Calculated properties

## Cu2S5Sr2Zr (C2/m, No. 12)
r²SCAN shifted to the HSE06 gap results
long-wavelength refractive index: 2.72
ion-clamped dielectric constant: 7.39
RI at 589 nm: 2.93
long-wavelength Δn: 0.311
optical anisotropy Δn (589 nm): 0.566
direct-transition absorption onset at α = 1 × 10⁴ cm⁻¹: 1.17 eV

## Ba5Si2N6 (P212121), K on Ba's site, site 4a at 0.17 0.74 0.23
HSE06 hybrid DFT results
remark: further charges may be stable
transition level ε(0/-) measured from the VBM: 0.55 eV
transition level ε(0/-) measured down from the CBM: 1.93 eV

## delafossite CuO2Y (R-3m, No. 166), biaxially strained by +1% in the (11-20) plane
r2SCAN meta-GGA results
relative change in the (11-20) interplanar spacing: -0.814 %

## junction between In0.1875Al0.3125Ga0.5As and AlAs, pseudomorphic on AlAs(001)
HSE06 + spin-orbit coupling results
electron barrier from the first layer into the second layer: -0.023 eV
hole barrier from the first layer into the second layer: 0.476 eV
calculated Eg(first layer): 1.540 eV
calculated Eg(second layer): 1.992 eV

## α-Zn2V2O7 (C2/c), Mn on Zn's site, in the growth that favours it most
r²SCAN with HSE06 band edges results
defect formation energy of the +3 charge state for EF at the valence band edge: -3.44 eV
defect formation energy of the +2 charge state for EF at the valence band edge: -3.46 eV
defect formation energy of the +1 charge state for EF at the valence band edge: -2.47 eV

## In4Li3N4 (R3m, No. 160)
r2SCAN meta-GGA results
G-modulus: 56 GPa
elastic modulus (E): 140 GPa

## Nb3TaMo4 (P4/mmm)
MS-PBEl results
DOS near EF (about ±0.2 eV): 0.629 states/eV per atom

## CaCe2Cs2Se6 (C2/m, No. 12)
r²SCAN+rVV10 results
energy separation between the two highest valence bands: 0.00 eV

## B4CW6 (Pbam, No. 55)
r2SCAN meta-GGA results
W 5d PDOS at EF (states/eV/W atom): 0.45
B 2p PDOS at EF (states/eV/B atom): 0.065
C 2p PDOS at EF (states/eV/C atom): 0.056

## CsNO3 (R3m, No. 160)
r2SCAN meta-GGA results
ion-clamped dielectric constant (r²SCAN): 2.38

## BeCd4SeTe4 (Imm2)
HSE06 hybrid DFT results
atomic volume: 31.1 Å³ per atom

## Mn5Ga3 (I4/mcm)
DFT (PBEsol) results
lowest Γ-point phonon frequency excluding acoustic modes (imaginary reported as negative): -50.81 1/cm

## AlB2-type HfB2 (P6/mmm), +1.5% biaxial strain in the (10-10) plane
r²SCAN+D3(BJ)+SOC results
atomic volume: 10.0 Å³ per atom
measured: unstrained HfB2 (P6/mmm): volume = 9.90 Å³/atom (diffraction)

## B5IO9Ra2 (Pnn2, No. 34), Be(B), 4c lattice site at (0.18, 0.3, 0.5) in reduced coordinates
DD-RSH-CAM results
remark: further charges may be stable
transition level ε(0/-) measured from the VBM: 1.89 eV
transition level ε(0/-) measured down from the CBM: 4.95 eV

## Cd2S2SeSn (P3m1, No. 156), As(Se), 1 out of 4
DFT-LDA results
remark: doubtful: it includes the strain energy of another functional's geometry
substitution energy E_sub: 1.04 eV

## Br6ReTl2 (P-1, No. 2)
HSE06 hybrid DFT results
calculated Eg^dir: 2.62 eV